Calculated properties

With DFT (PBEsol), we obtain for Cs2HfClBr5 [#107] a cell volume per atom of 34.3 Å^3/atom. Calculations on GeW18O38 [#143] with r2SCAN+U yield a cell volume per atom of 10.9 Å^3/atom. Calculations on NaBiHf2O6 [#44] (ε_[001] = +1%, uniaxial) with HISS+SOC yield a cell volume per atom of 13.2 Å^3/atom. Calculations on Na3PaGe2Se6 [#12] with r2SCAN+rVV10 yield a cell volume per atom of 24.4 Å^3/atom. Calculations on HfIrSi5 [#123] with r2SCAN+D3(BJ)+SOC yield a cell volume per atom of 15.2 Å^3/atom. Calculations on Ca7Tl2AlO2 [Cmmm] with vdW-DF-cx yield a cell volume per atom of 22.8 Å^3/atom. Calculations on ordered InP0.6Sb0.4 [#44] (under biaxial strain of +1.5% in the (001) plane) with GAM yield a cell volume per atom of 31.2 Å^3/atom. With r2SCAN meta-GGA, we obtain for 3C-elemental silver a cell volume per atom of 17.3 Å^3/atom. In the lab, it shows a volume of 16.87 Å³/atom (diffraction).